With B3LYP, we obtain for hexagonal diiron phosphide a spin moment of Fe of 3.00 μB. In experiments on it, the ordered moment is 1.7 μB (single crystal, for Fe, 77 K, polarized neutron diffraction at liquid-nitrogen temperature).
Calculations on chalcopyrite AgFeSe2 with r2SCAN-L yield a spin moment of Fe of 3.27 μB.
With r2SCAN+D4, we obtain for FeGe2 (space group I4/mcm) a spin moment of Fe of 2.04 μB. When FeGe2 (I4/mcm) is measured, the ordered moment is 1.2 μB (tetragonal Al2Cu type, for Fe).